DFT results

Cs3 F9 Sr1 Zn2 in No. 164 was studied in r2SCAN, where its energy above the convex hull equals 29 meV per atom, its E$_{coh}$ equals 4.06 eV per atom and its mass per unit volume equals 5.20 g cm⁻³.
Within r2SCAN, Cr3 Mo2 W1 in No. 65 is found to have an average interband dielectric loss factor ε″ over the 800–2500 nm band of 35.
K2SrCdBiSb in Pmc21 was studied in r2SCAN+rVV10, where its energy above the convex hull equals 5 meV per atom, its E$_{coh}$ equals 2.47 eV per atom, its mass per unit volume equals 4.96 g cm⁻³ and its energy of formation including the spin-orbit interaction equals -0.724 eV per atom.
C4 Ti2 V3 in No. 12 (under 12 GPa) was studied in r2SCAN+D3(BJ), where its volume per atom equals 9.7 Å^3/atom.
Within r2SCAN+rVV10, rhombohedral Ba$_{2}$BiSbO$_{6}$(10-14) with a tetragonal RuO$_{2}$(100) overlayer (remark: this method failed a lab check: work of separation) is found to have an ideal work of separation of 1.28 J m-2.
Within r2SCAN+rVV10, cubic CaS(100) with a cubic LaZn(110) overlayer (remark: this method failed a lab check: work of separation) is found to have an ideal work of separation of 0.720 J m-2.
Within PBEsol + spin-orbit coupling, Sc5Bi4Te in I4/m is found to have an intraband plasma frequency Ω$_{p}$ of 3.1 eV, a ⟨v_F²⟩^(1/2) of 0.53 ×10⁶ m/s, a DOS at E$_{F}$ summed over both spin channels of 0.34 per eV per atom, a λ of 0.19, a transport e-ph coupling strength (λ$_{tr}$) of 0.23 and a phonon energy at which the cumulative transport electron-phonon coupling reaches half its total of 21 meV.
Ba2 S4 Sn1 in No. 33 was studied in r2SCAN+rVV10, where its volume per atom equals 29.7 Å^3/atom. In experiments on it, the volume is 29.54 Å³/atom (diffraction).
Within r2SCAN+rVV10, Ba1 Cu1 Dy1 Te3 in No. 63 is found to have a vibrational free energy at 50 K of 17 meV per atom, a vibrational free energy at 100 K of 9 meV per atom, a vibrational free energy at 200 K of -22 meV per atom, a vibrational free energy at 298 K of -64 meV per atom, a vibrational free energy at 600 K of -238 meV per atom and a vibrational free energy at 1000 K of -530 meV per atom.
The Ge 3d core level of antifluorite Mg2Ge in Fm-3m (reference: germanium, in space group 227) was studied in r2SCAN, where its core-level binding energy referenced to the VBM equals 28.35 eV, its ΔBE equals -1.01 eV, its initial-state shift equals -1.19 eV and its screening correction to the initial-state core-level shift equals 0.19 eV.
Within PBEsol, Nb2 Pt1 V1 in No. 131 (alternating spin-up and spin-down (110) planes) (remark: doubtful) is found to have a magnetization M of 0.09 Bohr magnetons per atom.
The (111) face of N1 Nb1 Zr1 in No. 129 was studied in r2SCAN, where its E$_{vac}$ − E$_{F}$ equals 2.98 eV.
Within r2SCAN, Cr3 Mg2 S8 Ti1 in No. 166 is found to have a highest phonon frequency ω$_{max}$ of 407 cm-1, a highest zone-center longitudinal optical phonon frequency of 404 cm-1, an average phonon frequency ⟨ω⟩ of 248 cm-1, a first-moment Debye temperature of 476 K, a maximum phonon gap of 19 cm-1 and a vibrational energy at 0 K of 46.2 meV per atom.
Within r2SCAN+U, Cd1 Cr2 O14 P4 in No. 2 is found to have a hole effective mass m$_{h}$* at 8° from [100] of 2.2 m_0, an effective hole mass along a direction tilted 16° from the c axis of 9.5 m_0 and a hole effective mass m$_{h}$* at 17° from the b* axis of 11 m_0.
Cu2 Eu3 P4 Zn2 in No. 164 was studied in HSE06, where its calculated single-spin-channel band gap equals 0.80 eV.
Within r2SCAN+rVV10, Ba2 Sb1 Se6 U1 in No. 14 is found to have an energy above the convex hull of 20 meV per atom, an E$_{coh}$ of 4.48 eV per atom, a mass per unit volume of 6.04 g cm⁻³ and an energy of formation including the spin-orbit interaction of -1.539 eV per atom.
tetragonal SnF$_{4}$(001) on a cubic PbTiO$_{3}$(100) substrate was studied in r2SCAN+rVV10 with HSE06 band edges, where its valence-band offset (SnF$_{4}$ minus PbTiO$_{3}$) equals -5.65 eV and its conduction-band offset (SnF$_{4}$ minus PbTiO$_{3}$) equals -2.81 eV.
Within r2SCAN+rVV10 shifted to the HSE06 gap, Cl5 Cs1 Ti1 in No. 44 is found to have a static refractive index n(0) of 1.70, an ε$_{inf}$ of 2.90, a 589 nm refractive index of 1.76, a long-wavelength Δn of 0.083, a Δn(589 nm) of 0.104 and a V$_{d}$ of 17.
Within PBEsol, C1 Na1 Nb2 S2 in No. 194 is found to have a magnetization M of 0.00 Bohr magnetons per atom.
Within r2SCAN+rVV10, As1 Nb1 Se5 in No. 11 is found to have a volume per atom of 22.9 Å^3/atom.
Sn4AsI3Br2 in C2/m was studied in PBEsol, where its volume per atom equals 34.8 Å^3/atom.
Within r2SCAN, Cu1 Ni2 W1 in No. 123 is found to have a wavelength of the dip in reflectivity of 460 nm and a R at the reflectance dip of 51 %.
Cu2PtS4 in Imma was studied in r2SCAN, where its interband contribution to ε$_{2}$ at 0.5 eV equals 29, its interband contribution to ε$_{2}$ at 0.75 eV equals 20, its interband contribution to ε$_{2}$ at 1 eV equals 15, its interband contribution to ε$_{2}$ at 1.25 eV equals 12, its interband contribution to ε$_{2}$ at 1.5 eV equals 8.6 and its interband contribution to ε$_{2}$ at 2 eV equals 14.
cubic Cu$_{3}$Au(100)/orthorhombic InGaN$_{2}$(010) [wurtzite (10-10)] was studied in r2SCAN+rVV10 with HSE06 band edges (remark: this method failed a lab check: a barrier's change between two metals on one substrate), where its n-type Schottky barrier height equals 0.27 eV and its p-type Schottky barrier height equals 1.32 eV.
Within r2SCAN, Mo1 Ni9 Sc2 in No. 123 is found to have a worst-axis ρ$_{0λ}$ of 210 ×10⁻¹⁶ Ω m².
Within r2SCAN, Mg2 Pd3 Zn1 in No. 65 is found to have an E$_{form}$ of -0.68 eV per atom.
Within PBEsol, a (100) film of PdCu3 (about 7 Å thick) is found to have an electronic DOS in a window of about ±0.2 eV centered on the Fermi energy of 0.357 states/eV per atom.
YZr4Rh5 in P4/mmm was studied in r2SCAN, where its elastic constant C$_{11}$ equals 182 GPa, its elastic constant C$_{12}$ equals 141 GPa, its elastic constant C$_{13}$ equals 116 GPa, its elastic constant C$_{33}$ equals 228 GPa, its elastic constant C$_{44}$ equals 36.0 GPa and its elastic constant C$_{66}$ equals 41.9 GPa.
Within r2SCAN+rVV10, Mg1 S5 Zn4 in No. 36 is found to have an a-axis lattice thermal conductivity at 300 K (r2SCAN, phonon BTE) of 14.32 W m-1 K-1, a component of the lattice thermal conductivity tensor along b at 300 K (DFT-r2SCAN, BTE) of 17.32 W m-1 K-1, a lattice thermal conductivity along [001] at 300 K obtained by solving the BTE with r2SCAN force constants of 18.88 W m-1 K-1, a phonon mean-free-path at a normalised accumulated thermal conductivity of 0.5 at 300 K (Peierls–Boltzmann equation, r²SCAN) of 283.5 nm, a mean κ$_{lat}$ at 300 K with no phonon–isotope scattering (r2SCAN phonon BTE) of 17.45 W m-1 K-1 and a relative weight of four-phonon processes in the scattering of heat-conducting phonons at 300 K (r2SCAN Boltzmann transport) of 13.5 %.
Within r2SCAN, Al1 C4 Ti3 in No. 221 is found to have an average linear coefficient of thermal expansion (CTE) at 100 K of 2.1 10⁻⁶/K, an average linear coefficient of thermal expansion (CTE) at 200 K of 5.4 10⁻⁶/K, an average linear coefficient of thermal expansion (CTE) at 300 K of 7.3 10⁻⁶/K, an average linear coefficient of thermal expansion (CTE) at 400 K of 8.3 10⁻⁶/K, an average linear coefficient of thermal expansion (CTE) at 500 K of 8.8 10⁻⁶/K and an average linear coefficient of thermal expansion (CTE) at 700 K of 9.3 10⁻⁶/K.
Al3 In1 Ti6 Zn2 in No. 107 was studied in PBEsol, where its electronic DOS in a window of about ±0.4 eV centered on the Fermi energy equals 0.883 states/eV per atom, its G$_{VRH}$ equals 64.19 GPa, its VRH Young's modulus equals 163.2 GPa, its largest normal-mode wavenumber at the simulation cell's Brillouin-zone center equals 334.8 cm-1, its formation energy referenced to the P4/mmm phases of Ti$_{3}$ZnAl$_{2}$ and Ti$_{3}$ZnIn$_{2}$ equals 1.796 meV per atom and its Poisson's ratio (Voigt–Reuss–Hill average) equals 0.272.
Within r2SCAN + spin-orbit coupling, holes in BaCa2Si3O9 in P-1 is found to have a maximum power factor per unit relaxation time (PF/τ) at 300 K of 12 ×10¹⁰ W/(m K² s), a maximum power factor per unit relaxation time (PF/τ) at 600 K of 9.2 ×10¹⁰ W/(m K² s) and a maximum power factor per unit relaxation time (PF/τ) at 900 K of 7.0 ×10¹⁰ W/(m K² s).